Within r2SCAN meta-GGA, the (1-10) surface of Bi6RuO12 (P-1) (ending in Bi over O) is found to have a Bi surface-atom displacement along the outward normal, referenced to the slab center of -0.19 Å.
ordered In0.5Ga0.25Al0.25Sb0.25As0.5P0.25 (Cm) was studied in vdW-DF, where its calculated band gap equals 0.0 eV.
Np2MnIr3 (R-3m) was studied in r2SCAN meta-GGA, where its Np magnetic moment equals 3.61 Bohr magnetons, its Mn magnetic moment equals -3.46 Bohr magnetons and its Ir magnetic moment equals -0.21 Bohr magnetons.
KCu2UBr8 (P-1) was studied in HSE06 hybrid DFT, where its maximum magnitude of the atomic-sphere moment μ(U) equals 1.93 Bohr magnetons, its maximum magnitude of the atomic-sphere moment μ(Cu) equals 0.27 Bohr magnetons and its maximum magnitude of the atomic-sphere moment μ(Br) equals 0.11 Bohr magnetons.
Rb2Tl2Br5 (Ima2) was studied in r2SCAN+rVV10, where its heat of formation equals -1.3 eV per atom.
A neutral K vacancy in ordered K0.5Na0.5MgBi (P4mm) (24-atom cell, from the pure elements) was studied in PET-OMat-S (machine-learned potential), where its E_form equals 1.4 eV.
Within r2SCAN meta-GGA, Zr2FeNiSb2 (I-42d) is found to have a vibrational free energy at 50 K of 34 meV per atom, a vibrational free energy at 100 K of 31 meV per atom, a vibrational free energy at 200 K of 15 meV per atom, a vibrational free energy at 298 K of -11 meV per atom, a vibrational free energy at 600 K of -136 meV per atom and a vibrational free energy at 1000 K of -360 meV per atom.
TaRuRh2 (P4/mmm) was studied in GGA-PBEsol, where its calculated band gap equals 0.0 eV.
Y6CO2N3 (C2/m) was studied in r2SCAN meta-GGA, where its optical reflectivity R at 450 nm equals 18 %, its optical reflectivity R at 550 nm equals 19 %, its optical reflectivity R at 633 nm equals 19 % and its optical reflectivity R at 650 nm equals 18 %.
Within r2SCAN+rVV10, C12H15N3S2 (Cc) is found to have a shortest C–H distance of 1.08 Å, a shortest C–N distance of 1.31 Å, a shortest C–C distance of 1.41 Å and a shortest C–S distance of 1.71 Å.
Cu2CdSiS4 (I-42m) was studied in r2SCAN meta-GGA, where its mean LO phonon frequency ωLO equals 32 meV.
Within r2SCAN+rVV10 with HSE06 band edges, interstitial H in ordered Sr0.5Ca0.5Se (P4/nmm) is found to have a zero-phonon energy for electron capture at a centre of charge 0 of 1.80 eV, a reorganization energy for electron capture by the q = 0 defect of 0.79 eV, a ⟨ħω⟩ (e⁻ capture, initial q = 0) of 18 meV, a lower bound on the HR factor for electron capture at charge 0 of 43.6, a classical electron capture barrier for charge state 0 of 0.32 eV and a free-to-bound emission peak (radiative electron capture, initial q = 0) of 1.01 eV.
Within r2SCAN meta-GGA, YSc4Hf (Amm2) is found to have a plasma frequency of 2.66 eV, a √⟨v_F²⟩ of 2.42 ×10⁵ m/s, a ρ0λ product of 17.8 ×10⁻¹⁶ Ω m², a minimum plasma frequency of 1.68 eV, a largest intraband plasma frequency of 3.42 eV and a ρλ along the most favorable axis of 11.0 ×10⁻¹⁶ Ω m².
Heusler Ni2MnIn was studied in r2SCAN meta-GGA, where its magnetization M equals 1.2 μB/atom. In the lab, it shows a saturation moment per atom of 1.1 μB (powder, ground-state spontaneous magnetisation).
Within r2SCAN meta-GGA, the (101) surface of KIO4 (I41/a) is found to have a surface energy γ of 0.2 J/m^2.
ordered Mg0.5Zn2.5Ga (Immm) was studied in r2SCAN meta-GGA, where its orbital-resolved DOS at EF for Zn 3d (eV⁻¹ per Zn atom) equals 0.010, its orbital-resolved DOS at EF for Ga 4s (eV⁻¹ per Ga atom) equals 0.046 and its orbital-resolved DOS at EF for Ga 4p (eV⁻¹ per Ga atom) equals 0.44.